We ran HSE06 + SOC on CB electrons in gallium(III) telluride in I4$_1$md and found that its 600 K Seebeck coefficient when doped to 1e+18 carriers per cubic centimeter is -600 μV K⁻¹, its 600 K Seebeck coefficient when doped to 1e+19 carriers per cubic centimeter is -403 μV K⁻¹, its 600 K Seebeck coefficient when doped to 1e+20 carriers per cubic centimeter is -216 μV K⁻¹ and its 600 K Seebeck coefficient when doped to 1e+21 carriers per cubic centimeter is -70 μV K⁻¹.
We ran GGA-PBEsol on ordered Ir$_2$Si$_{0.5}$Ge$_{0.5}$ in Pmc2$_1$ (m/n superlattice, m = 1, n = 1) and found that its density of states within about 0.4 eV of the Fermi energy is 0.517 states/eV per atom.
When Si(111) (Fd$\bar{3}$m) on top of Li$_3$P(0001) (P6$_3$/mmc) is calculated with r²SCAN+rVV10 with HSE06 band edges, the valence band offset of the film with respect to the substrate is 0.49 eV and the conduction band offset of the film with respect to the substrate is 0.32 eV.
We ran GGA-PBEsol on BaTa$_4$S$_6$ in P4/mmm (remark: without LO-TO splitting) and found that its maximum zone-center phonon frequency (no LO-TO splitting) is 378 cm^-1.
We ran r²SCAN+rVV10 on C$_{28}$H$_{28}$MnN$_6$O$_{12}$ in P$\bar{1}$ and found that its electric field gradient (EFG) V$_{zz}$ at manganese nuclei is -5.08 ×10²¹ V/m², its η of the EFG at Mn is 0.09, its abs(C$_Q$) for Mn is 40.6 MHz and its maximum manganese nuclear quadrupole resonance (NQR) frequency is 12.1 MHz.
We ran MACE-MPA-0 (machine-learned potential) on a (100)-oriented surface of WRh$_4$Pt$_4$ in I4/mmm (8.2 Å thick layer) and found that its E$_{surf}$ is 2.21 J/m².
When YB$_{12}$(110) (Fm$\bar{3}$m) deposited on InNbO$_4$(110) (P2/c) is calculated with r²SCAN+rVV10, the closest atomic contact across the interface is 1.46 Å and the interface dipole (ID) is -0.99 eV.
When BiSn$_3$S$_6$ in P2$_1$/m is calculated with r²SCAN+rVV10, the C11 is 46.0 GPa, the C12 is 29.5 GPa, the C13 is 26.1 GPa, the C22 is 101 GPa, the C23 is 19.0 GPa and the C33 is 37.4 GPa.
When RhPt$_2$Cu in P4/mmm is calculated with r²SCAN, the maximum ρλ over the transport axes is 7.24 ×10⁻¹⁶ Ω m².
We ran BLYP on Ba$_2$TeH$_2$ in P$\bar{3}$m1 (under 8 GPa pressure) and found that its total (electronic + ionic) dielectric constant is 9.4.
We ran MS2 on HfNb$_3$S$_2$ in P4mm and found that its cell volume per atom is 17.7 A^3/atom.
When K3Cr2UTe6 in C2/m is calculated with HSE, the calculated band gap is 0.41 eV.
When Cs8PaO6 in R-3 is calculated with r²SCAN+rVV10, the total spin moment M$_{spin}$ with spin–orbit coupling (SOC) is 0.92 μB per formula unit.
We ran r²SCAN on SnTa$_2$O$_6$ in P$\bar{1}$ and found that its B$_0$ is 65 GPa.
We ran r²SCAN on CuMgGeO$_4$ in Imma and found that its magnetisation μ$_{0M}$ is 0.16 T.
We ran r²SCAN+rVV10 on a (110)-oriented surface of alpha-selenium dioxide (outermost layer half a plane of O, subsurface Se) and found that its E$_{surf}$ is 0.50 J/m².
We ran revTPSS on D022 TaPd3 in I4/mmm and found that its cell volume per atom is 14.9 A^3/atom. In the lab, TaPd3 (I4/mmm) shows a volume of 15.01 Å³/atom (diffraction).
When Y3ScS4 in Cmmm is calculated with r²SCAN, the mean Y Bader volume is 15.1 Å3, the mean Sc Bader volume is 11.5 Å3 and the mean S Bader volume is 26.4 Å3.
We ran r²SCAN on Ag3Mg2F7 in I4/mmm and found that its energy separation between the two highest valence bands is 0.00 eV.
We ran r²SCAN on double perovskite Ca$_2$InSbO$_6$ (600 K) and found that its lattice contribution to the thermal conductivity is 2.7 W/m-K, its lattice thermal conductivity without isotope scattering is 2.7 W/m-K, its κ$_{lat}$ (grain size 100 nm) is 2.3 W/m-K, its lattice heat diffusivity is 0.87 mm²/s, its isochoric volumetric heat capacity is 3.10 MJ/(m³ K) and its heat-capacity-weighted anharmonic linewidth (% of frequency) is 5.7.
We ran r²SCAN on BaCa2LaPt in P4/mmm and found that its bandwidth of hyperbolic dispersion is 0.00 eV and its mean ε2 over 800–2500 nm (interband only, no Drude term) is 26.
When the 193Ir Mössbauer spectrum of Sc$_4$IrGa$_3$ in P4/mmm is calculated with r²SCAN, the Ir IS vs. Ir metal is 1.32 mm/s.
When a (221)-oriented surface of ordered Sr$_{0.25}$Ca$_{0.75}$Te in Cmmm (outermost layer Ca$_2$Te$_2$, subsurface SrCaTe$_2$, from the bulk band edges) is calculated with HSE, the surface electron affinity is 2.68 eV.
When Rh$_5$GeB$_2$ in Immm is calculated with r²SCAN, the average net Bader charge per Rh atom is -0.12 e, the average net Bader charge per Ge atom is 0.29 e and the average net Bader charge per B atom is 0.15 e.
When CrTiWO6 in P42nm is calculated with r²SCAN+U, the root-mean-square displacement of Cr along one axis at 0 K is 0.035 Å, the root-mean-square displacement of Ti along one axis at 0 K is 0.040 Å, the root-mean-square displacement of W along one axis at 0 K is 0.027 Å and the root-mean-square displacement of O along one axis at 0 K is 0.052 Å.
When Ti$_2$Mo$_4$Si$_5$ in Ibam is calculated with r²SCAN, the real part of the dielectric function at 633 nm is 4.0 and the ε$_2$ at 633 nm is 23.
We ran r²SCAN on a (01$\bar{1}$2)-oriented surface of Ag$_3$In$_2$ in P$\bar{3}$m1 and found that its E$_{surf}$ is 0.83 J/m².
When HoB$_2$C$_2$ in P4/mbm is calculated with HSE, the S$_{undoped}$(300 K) with DOS scattering is -3 μV K⁻¹, the S$_{undoped}$(600 K) with DOS scattering is -3 μV K⁻¹ and the S$_{undoped}$(900 K) with DOS scattering is -1 μV K⁻¹.
When Bi$_4$Cu$_3$V$_2$O$_{14}$ in P$\bar{1}$ is calculated with r²SCAN+U, the V 3d orbital occupancy per atom is 3.0, the occupied V 3d band center relative to the valence band maximum is -3.51 eV, the O 2p orbital occupancy per atom is 5.0 and the occupied O 2p band center relative to the valence band maximum is -2.77 eV.
When AgCu$_2$AsTe$_4$ in I$\bar{4}$2m ((001) plane strained biaxially by +1.6%) is calculated with HSE, the cell volume per atom is 28.5 A^3/atom.
We ran r²SCAN+rVV10 on Cs3IrCl7 in P4/mbm and found that its calculated minimum vertical gap between the valence and conduction bands is 0.34 eV.
We ran r²SCAN+U+rVV10 on RbNiCrCl6 in P312 and found that its in-plane (ab) hole effective mass is 12 m_0 and its c-axis hole effective mass is 17 m_0.